an estimate of Ce³⁺'s light (r2SCAN+U ΔSCF and a learned potential's force constants) gives Rb3GdBr6 (rubidium gadolinium bromide) (C2) a predicted Stokes shift ΔS of the Ce³⁺ activator of 0.10 eV and an estimated FWHM of each of the two Ce³⁺ emission bands at 300 K of 119 meV.

an estimate of Ce³⁺'s light (r2SCAN+U ΔSCF and a learned potential's force constants) predicts that CaGeN2 (I-42d) has a predicted Stokes shift ΔS of the Ce³⁺ activator of 0.15 eV and an estimated FWHM of each of the two Ce³⁺ emission bands at 300 K of 155 meV.

an estimate of Ce³⁺'s light (PBEsol ΔSCF and a learned potential's force constants) gives Li<sub>2</sub>CaMgAl<sub>2</sub>N<sub>4</sub> (P-1, triclinic) a predicted Stokes shift ΔS of the Ce³⁺ activator of 0.17 eV and an estimated FWHM of each of the two Ce³⁺ emission bands at 300 K of 182 meV.